| Crystal | Space group | Case | Theory | Remark | Result | measured |
|---|---|---|---|---|---|---|
| CuAu-type GaInAs$_{2}$ | - | (S$_\text{As}$–V$_\text{Ga}$) defect complex, an ordered alloy | r²SCAN | v_Ga can rearrange into a lower defect | binding energy (positive if they attract) (S_As(+1) + v_Ga(-2) → S_As–v_Ga(-1)) 1.12 eV; binding energy (positive if they attract) (S_As(+1) + v_Ga(-3) → S_As–v_Ga(-2)) 1.30 eV | - |
| kieserite-type ZnSeO$_{4}$·H$_{2}$O | - | - | r²SCAN | - | nearest neighbours (H–O) 0.99 Å; nearest neighbours (Se–O) 1.64 Å; nearest neighbours (Zn–O) 2.04 Å | - |
| Co$_{3}$FeB$_{4}$ | #6 | -1.5% uniaxial strain along [010] | PBEsol | - | longest distance from Fe to its first shell of neighbours 2.110 Å; mean transverse strain 0.543 % | - |
| a-Te$_{0.545}$Se$_{0.245}$Sb$_{0.21}$ | - | - | r2SCAN+D3 | a learned potential made the glass | formation energy -0.008 eV/atom | - |
| La4SnAsS2 | P2/m | - | r2SCAN+rVV10 | - | plasma frequency 3.05 eV; rms Fermi velocity 5.67 ×10⁵ m/s; resistivity times mean free path 30.2 ×10⁻¹⁶ Ω m²; lowest plasma frequency 2.99 eV; highest plasma frequency 3.12 eV; resistivity times mean free path along best axis 30.0 ×10⁻¹⁶ Ω m² | - |
| Ta$_{2}$Tl$_{4}$S$_{11}$(110) | #2 | outermost layer TlS$_{3}$, subsurface Tl, from the bulk band edges | HSE06 | - | surface electron affinity 3.19 eV | - |
| AgCuCdSnSe4 | I-4 | electrons | r2SCAN + spin-orbit coupling | The undoped crystal's own electrons and holes change the coefficient by 10 μV/K or more up to 10¹⁸ per cm³ at 300 K, up to 10¹⁹ at 600 K and up to 10¹⁹ at 900 K, and the second set's often at heavier doping and lower temperature too. Those values hang on the gap, and on giving electrons and holes the same relaxation time. r2SCAN usually makes a gap too narrow. HSE06 gives these bands a gap of 0.56 eV | Seebeck coefficient at 600 K (doping 1e+18 per cm³) -70 μV/K; Seebeck coefficient at 600 K (doping 1e+19 per cm³) -91 μV/K; Seebeck coefficient at 600 K (doping 1e+20 per cm³) -83 μV/K | - |
| CoSeO4·H2O | C2/c | at 300 K | r2SCAN+U | - | frequency below which heat is carried in 100 nm grains (50%) 68 cm-1 | - |
| cubic Sc2O3 | Ia-3 | Si on Sc's site next to interstitial H | PBE0 | - | transition level above valence band (+2/0) 4.11 eV; transition level above valence band (0/-2) 5.84 eV | - |
| UMgSr$_{2}$S$_{5}$ | #36 | - | HSE06 | - | theoretical band gap 2.34 eV | - |
| realgar (tetraarsenic tetrasulfide) | #14 | - | r2SCAN+rVV10 | - | shear modulus 9 GPa; Young's modulus 22 GPa | - |
| Ba$_{2}$Ge$_{2}$Te$_{5}$(010) | #33 | outermost layer Te, subsurface Ge, Te, Ba, Ba and Te | r2SCAN+rVV10 | - | outer atoms move out from slab middle (Te) -0.01 Å | - |
| zinc blende mercury sulfide | - | +1% biaxial strain in the (001) plane | WC | doubtful: the pseudopotential, basis or grid may have caused an error; without LO-TO splitting | highest zone-center phonon frequency 212 cm⁻¹ | HgS (F-43m): highest zone-centre phonon = 177 cm⁻¹ (film, optical spectra) |
| Ba3LaCd4 | P4/mmm | - | r²SCAN | - | mean Bader charge (Ba) 1.07 e; mean Bader charge (La) 1.18 e; mean Bader charge (Cd) -1.10 e | - |
| Co$_{3}$TaTi$_{2}$ | #74 | - | HSE06 | doubtful: it includes the strain energy of another functional's geometry | formation energy -0.06 eV per atom | - |
| Bi$_{2}$Ca$_{3}$Ge$_{3}$O$_{12}$ | #230 | - | r²SCAN | - | shear modulus 40 GPa; Young's modulus 107 GPa | - |
| L10 PtNi | #123 | - | r2SCAN, from the optical spectrum | - | plasma energy of the free electrons 7.28 eV | - |
| chalcopyrite AgAlSe2 | I-42d | +1.6% uniaxial strain along [110] | HSE06 | - | lattice constant a 6.053 Å; lattice constant c 10.85 Å; density 4.892 g/cm³; mean distance to the nearest neighbour 2.467 Å; shortest distance from Ag to its first shell of neighbours 2.677 Å; longest distance from Ag to its first shell of neighbours 2.690 Å | unstrained AgAlSe2 (chalcopyrite, I-42d): a = 5.968, c = 10.77 Å (298 K), density = 5.07 g/cm³ (X-ray) |
| GaSnO$_{4}$B | #62 | at 300 K | r²SCAN | - | lattice thermal conductivity 5.4 W/(m K); isotopically pure lattice thermal conductivity 5.6 W/(m K); lattice thermal conductivity in 100 nm grains 3.3 W/(m K); lattice thermal diffusivity 2.3 mm²/s; isochoric heat capacity 2.33 MJ/(m³ K); heat capacity weighted anharmonic linewidth percent of frequency 1.9 | - |
| PdY$_{2}$Se | #63 | - | r2SCAN+rVV10 | - | spin polarisation of the current, negative for the minority spin 0.00 %; root-mean-square Fermi velocity 3.77 10⁵ m/s; lowest plasma frequency of any direction 1.75 eV; resistivity times mean free path 22.2 10⁻¹⁶ Ω m²; resistivity times mean free path, along the best axis 17.1 10⁻¹⁶ Ω m²; resistivity times mean free path, along the worst axis 50.9 10⁻¹⁶ Ω m² | - |
| BaPdSi | P213 | - | r²SCAN | metallic, and in good metals electrons carry most of the heat | electronic thermal conductivity by Wiedemann Franz at 300 K 19 W/(m K); bulk over shear modulus 2.55; longitudinal sound speed 4.15 km/s; transverse sound speed 2.10 km/s; mean sound speed 2.36 km/s; Debye temperature 240 K; minimum lattice thermal conductivity 0.54 W/(m K) | - |
| Li$_{3}$Na$_{3}$Ge$_{2}$ | #193 | - | r²SCAN | - | net magnetic moment 0.00 μB per atom | - |
| MoS$_{2}$O$_{8}$ | #2 | - | r2SCAN+U+rVV10 | - | electron mass (at 4° from b) 5.0 m_e; electron mass (at 5° from a) 5.5 m_e | - |
| Hf$_{4}$CB | #109 | - | r2SCAN+rVV10 | - | density of states within about 0.4 eV of the Fermi level 0.629 states/eV per atom | - |